At the HSE06 level, SrCaCoF6 in P-31c, no. 163 shows a calculated bandgap energy of 5.26 eV.
At the PBEsol level, Cs4CdZnGe2 in C2/m (-1.5% biaxial strain in the (001) plane) shows a calculated Eg (direct) of 0.325 eV.
According to r2SCAN, a Mo3N2(01-12) slab in R-3m, no. 166 (N-terminated, with Mo beneath) has a work function φ of 4.34 eV.
According to HSE06, PrVO4 in P21/c, no. 14 (remark: 4f levels left out) has a calculated bandgap energy of 5.10 eV. When PrVO4 (I41/amd) is measured, the band gap is 3.06 eV (optical absorption).
According to r²SCAN + spin-orbit coupling, free holes in La2Hf2O5S2 in I4/mmm, no. 139 has a (S²σ/τ)_max at T = 300 K of 6.0 ×10¹⁰ W/(m K² s), a (S²σ/τ)_max at T = 600 K of 21 ×10¹⁰ W/(m K² s) and a (S²σ/τ)_max at T = 900 K of 42 ×10¹⁰ W/(m K² s).
According to HSE06+D3, Pb3Bi2Te2Se4 in R-3m, no. 166 has an average volume per atom of 29.1 Å^3/atom.
According to vdW-DF-cx, SiSn in P3m1 has a N(E) within ~0.2 eV of EF of 0.198 states/eV per atom.
According to isotropic Eliashberg theory in r²SCAN, HoHfB4 in P6/mmm, no. 191 has a superconducting Tc within the isotropic approximation to Eliashberg theory of 0.0 K.
According to r²SCAN+U, Ca2TaMoO6 in P21/c (at 600 K) has an upper cut-off frequency enclosing 50% of the integrated spectral thermal conductivity κ(ω) for 100 nm grains of 80 cm⁻¹ and an upper cut-off frequency enclosing 90% of the integrated spectral thermal conductivity κ(ω) for 100 nm grains of 312 cm⁻¹.
At the PBEsol level, Na2ZnSnS4 in I-42m, no. 121 shows a me* of 0.25 m₀.
According to r²SCAN+U, TlSn2VF8 in P-1, no. 2 has a ΔE_hull of 46 meV per atom, a ρ of 5.45 g/cm^3 and an E_form (SOC) of -2.557 eV per atom.
At the r²SCAN+rVV10 level, a self-trapped hole polaron in hexagonal antiperovskite Ba3SbN (remark: no self-trapped carrier was found) shows a self-trapping energy of 0.00 eV.
According to r²SCAN+rVV10, Au4In3Sn2Sb in P3m1, no. 156 has a formation energy of -0.17 eV per atom.
According to r2SCAN, Zr2Pt2GaSb in I-42d, no. 122 has a first moment of the normalized zirconium partial phonon density of states of 187 cm⁻¹, a first moment of the normalized platinum partial phonon density of states of 118 cm⁻¹, a first moment of the normalized gallium partial phonon density of states of 159 cm⁻¹ and a first moment of the normalized antimony partial phonon density of states of 150 cm⁻¹.
At the r2SCAN level, Fr2LiRh3F12 in R-3m, no. 166 shows an EFG tensor eigenvalue Vzz for Fr of 3.35 ×10²¹ V/m², an asymmetry parameter η of the Fr EFG tensor of 0.00, an EFG tensor eigenvalue Vzz for Li of -0.036 ×10²¹ V/m², an asymmetry parameter η of the Li EFG tensor of 0.00, an abs(CQ) for Li of 0.035 MHz and a highest-frequency Li NQR line of 0.018 MHz.
At the PET-MAD-S 1.6 (machine-learned potential) level, MgHg5Se4Te2 in P3m1, no. 156 (under biaxial strain of +2% in the (0001) plane) shows an E_strained − E_unstrained of 5.560 meV per atom and an average in-plane stress (tensile positive) of 1.425 GPa.